Formula & Symmetry & System & Functional & Remark & Result & experiment \\
\hline
KSrMnO4 & P212121 & - & HSE06 & - & maximum absolute local magnetic moment on Mn (atomic-sphere integration) 1.55 Bohr magnetons & - \\
ClO$_3$Sc$_4$Ge$_4$F$_{27}$ & P1, triclinic & - & r2SCAN+rVV10 & - & ρ 3.17 g/cc; ΔE vs. competing phases 117 meV per atom; cohesive energy (E$_{coh}$) 4.70 eV per atom & - \\
Fm-3m CaSe(100) on P63/mmc MoTe2(0001) & - & - & r2SCAN+rVV10 with HSE06 band edges & - & valence-band edge of CaSe above that of MoTe$_2$ -0.166 eV; conduction-band edge of CaSe above that of MoTe$_2$ 1.47 eV & - \\
Sr$_6$SeS$_5$ & C2/m, monoclinic & substitutional fluorine on the sulfur site (FS), Wyckoff position 4h (0, 0.17, 0.5) & HSE06 & - & (+1/0) defect level above the top of the valence band 3.30 eV; (+1/0) defect level below the bottom of the conduction band 0.05 eV & - \\
C13H14N2O5S & P-1 & - & r2SCAN+rVV10 & - & occupation n_2p per N atom 3.3; nitrogen 2p band centre (filled states only, valence band top at zero) -5.94 eV; occupation n_3p per S atom 4.4; sulfur 3p band centre (filled states only, valence band top at zero) -1.62 eV & - \\
P3112 V6C5(0001) on P-3m1 SnSe2(0001) & - & - & r2SCAN+rVV10 & this method failed a lab check: work of separation & W$_{sep}$ 1.96 J m⁻² & - \\
Zn$_4$P$_6$ON$_{12}$ & I-43m, cubic & substitutional promethium on the zinc site (PmZn), assuming phase equilibrium with the bulk decomposition products & r2SCAN with HSE06 band edges & further charges may be stable & defect formation energy of the +1 charge state for E$_F$ at the valence band edge 0.33 eV; defect formation energy of the 0 charge state for E$_F$ at the valence band edge 4.23 eV & - \\
C$_{13}$H$_8$CuN$_7$S & P2$_1$/m, monoclinic & - & r2SCAN+rVV10 & - & E$_{form}$ 0.1 eV per atom & - \\
ordered Mg$_{0.6}$Zn$_{0.4}$S$_{0.6}$Se$_{0.4}$ & R3m, rhombohedral & -2.25% [1-100] uniaxial strain & HSE06 & - & computed band gap E$_g$ 3.1 eV & - \\
Rb$_2$C$_6$O$_4$Br$_2$·2H$_2$O & P2$_1$/c, monoclinic & - & r2SCAN with spin–orbit coupling & The undoped crystal's own electrons and holes change the coefficient by 10 μV/K or more up to 10¹⁸ per cm³ at 900 K, and the second set's often at heavier doping and lower temperature too. Those values hang on the gap, and on giving electrons and holes the same relaxation time. r2SCAN usually makes a gap too narrow. HSE06 gives these bands a gap of 2.29 eV & intrinsic conductivity per unit relaxation time (σ/τ) along the best-conducting principal axis at T = 900 K 0.0013 ×10¹⁸ per Ω m s; undoped electrical conductivity over relaxation time along the second principal axis at 900 K 0.00070 ×10¹⁸ per Ω m s & - \\
V$_3$S(110) [I-42m] on a LaMg(110) [Pm-3m] substrate & - & - & r2SCAN+rVV10 & - & W$_{sep}$ 2.34 J m⁻²; minimum atom–atom distance between film and substrate 2.63 Å; contact potential difference 0.326 eV & - \\
FeCuZn & I4mm & - & r2SCAN & - & zz component of the Zn electric-field-gradient tensor in its principal axis system -1.81 ×10²¹ V/m²; EFG asymmetry parameter η at the Zn site 0.00; magnitude of C$_Q$(Zn) 5.34 MHz; highest Zn NQR frequency 1.60 MHz & - \\
LiClF & I4/mmm & - & mBJ & - & computed band gap E$_g$ 3.1 eV & - \\
Pt$_3$SrBa$_3$ & R-3, rhombohedral & - & r2SCAN & - & Ba-5d N(E$_F$) per eV per Ba atom 0.49; Sr-4d N(E$_F$) per eV per Sr atom 0.34; Pt-5d N(E$_F$) per eV per Pt atom 0.085 & - \\
alpha-quartz SiO2 & P3221 & vacancy of Si next to interstitial Li & HSE06 & the host may rearrange around v_Si–Li_i(+1); shallow levels aren't counted & most positive stable charge state 1 e & - \\
Ni$_2$YCaAs$_2$ & P-3m1, trigonal & - & MS2 & - & mean density of states in a window of roughly ±0.2 eV centred on E$_F$ 0.362 states/eV per atom & - \\
In$_3$Cu$_8$Hf & R3m, rhombohedral & - & r2SCAN & - & zz component of the Hf electric-field-gradient tensor in its principal axis system -6.45 ×10²¹ V/m²; EFG asymmetry parameter η at the Hf site 0.00; magnitude of C$_Q$(Hf) 526 MHz; highest Hf NQR frequency 113 MHz & - \\
RhSeF & C2/m, monoclinic & - & r2SCAN+rVV10 & - & effective hole mass for density of states calculations 4.6 m_e; N$_v$ at 300 K 2.5e+20 cm^-3; energy separation ΔE to the next valence band 0.44 eV & - \\
ordered Mg$_{0.25}$Zn$_{0.75}$Se & Pm, monoclinic & - & PBEsol+D3(BJ) & - & E$_{form}$ -0.7 eV per atom & - \\
Bi$_3$Sn$_3$Au$_8$ & C2/m, monoclinic & - & r2SCAN & - & average net Bader charge per Au atom -0.52 e; average net Bader charge per Sn atom 0.74 e; average net Bader charge per Bi atom 0.65 e & - \\
Zr5RuRh2 & Pbam & - & r2SCAN & - & minimum Zr–Rh interatomic distance 2.79 Å; minimum Zr–Ru interatomic distance 2.80 Å & - \\
InCa$_2$Si$_2$ & Cmmm, orthorhombic & - & r2SCAN & - & Ca-3d N(E$_F$) per eV per Ca atom 0.30; In-5s N(E$_F$) per eV per In atom 0.099; In-5p N(E$_F$) per eV per In atom 0.39; Si-3p N(E$_F$) per eV per Si atom 0.25 & - \\
Cu$_3$RhCa$_2$ & R-3m, rhombohedral & dilute Mg impurity & r2SCAN & it replaces Ca & solution enthalpy at the solid solubility limit 0.06 eV; solute misfit volume -7.3 Å³ per solute atom & - \\
Nb$_2$PdO$_6$ & C2/c, monoclinic & - & r2SCAN+U+rVV10 & - & average volume per atom 15 Å3/atom & - \\
Mn$_4$TiSc & F-43m, cubic & -1% (111) biaxial strain & r2SCAN & doubtful & mean density of states in a window of roughly ±0.2 eV centred on E$_F$ 0.618 states/eV per atom; spin polarization around the Fermi energy 56.88 %; largest on-site spin moment 2.089 Bohr magnetons; E$_{strained}$ − E$_{unstrained}$ 1.394 meV per atom; mean in-plane normal stress in the tension-positive convention -0.922 GPa & - \\
Sn3Se4 & R-3m & - & r2SCAN+rVV10 & - & reflectance at a wavelength of 450 nm 48 %; reflectance at a wavelength of 550 nm 44 %; reflectance at a wavelength of 633 nm 37 %; reflectance at a wavelength of 650 nm 35 % & - \\
Mn2Al3 & P4132 & - & r2SCAN & - & magnetization M 0.0 μB per atom & - \\
CaGeF6 & R-3 & - & r2SCAN & - & average net Bader charge per Ca atom 1.73 e; average net Bader charge per Ge atom 2.83 e; average net Bader charge per F atom -0.76 e & - \\
cubic diamond (C) & - & +1.5% (110) biaxial strain & r2SCAN & - & average volume per atom 6 Å3/atom & unstrained C (Fd-3m): volume 5.67 Å³/atom (diffraction) \\
NaF(100) [Fm-3m]/KBr(100) [Fm-3m] & - & - & r2SCAN+rVV10 with HSE06 band edges & - & valence-band edge of NaF above that of KBr -2.64 eV; conduction-band edge of NaF above that of KBr 0.676 eV & - \\
Li(111) [Im-3m] on a NiSi$_2$(111) [Fm-3m] substrate & - & - & r2SCAN+rVV10 & - & W$_{sep}$ 2.21 J m⁻²; minimum atom–atom distance between film and substrate 2.43 Å; contact potential difference -1.77 eV & - \\
Ir$_3$Mn(11-20) surface & P-6m2, hexagonal & slab thickness = 5.4 Å & PBEsol+DMFT & - & computed band gap E$_g$ 0.0 eV & - \\